DFT results

r2SCAN+rVV10 run on C2H8MnN10 (space group P21) finished: shear modulus = 9.0 GPa, Young's modulus = 23.9 GPa, Poisson ratio = 0.33, density = 1.82 g/cm³, hydrostatic bulk modulus = 22.4 GPa, universal anisotropy index = 0.63
r2SCAN+rVV10 run on zinc-blende gallium nitride (space group F-43m, #216) finished: shear modulus = 112 GPa, Young's modulus = 284 GPa [experiment: GaN (F-43m): Young's modulus = 293 GPa (film, Berkovich nanoindentation); GaN (P63mc): shear modulus = 118 GPa]
r2SCAN run on Ag3SF (space group R3) finished: shear modulus = 10.5 GPa, Young's modulus = 29.5 GPa, Poisson ratio = 0.40, density = 6.45 g/cm³, hydrostatic bulk modulus = 49.0 GPa, universal anisotropy index = 0.95
r2SCAN run on TaMoCo6 (space group P-6m2, #187) finished: shear modulus = 110 GPa, Young's modulus = 284 GPa, Poisson ratio = 0.28, density = 11.1 g/cm³, hydrostatic bulk modulus = 220 GPa, universal anisotropy index = 0.18
r2SCAN run on Sc2VRh5B2 (space group P4/mbm, #127) finished: shear modulus = 96.0 GPa, Young's modulus = 250 GPa, Poisson ratio = 0.30, density = 8.49 g/cm³, hydrostatic bulk modulus = 212 GPa, universal anisotropy index = 0.04
r2SCAN run on YAgSeS (space group Cmm2, #35) finished: shear modulus = 30.0 GPa, Young's modulus = 78.0 GPa, Poisson ratio = 0.30, density = 5.51 g/cm³, hydrostatic bulk modulus = 64.8 GPa, universal anisotropy index = 0.25
r2SCAN run on PrBi2O4Br (space group P4/mmm) finished: shear modulus = 36.1 GPa, Young's modulus = 92.1 GPa, Poisson ratio = 0.28, density = 7.94 g/cm³, hydrostatic bulk modulus = 62.2 GPa, universal anisotropy index = 1.7
PBEsol run on Mg2VRh4Al (space group Fd-3m) finished: shear modulus = 91 GPa, Young's modulus = 235 GPa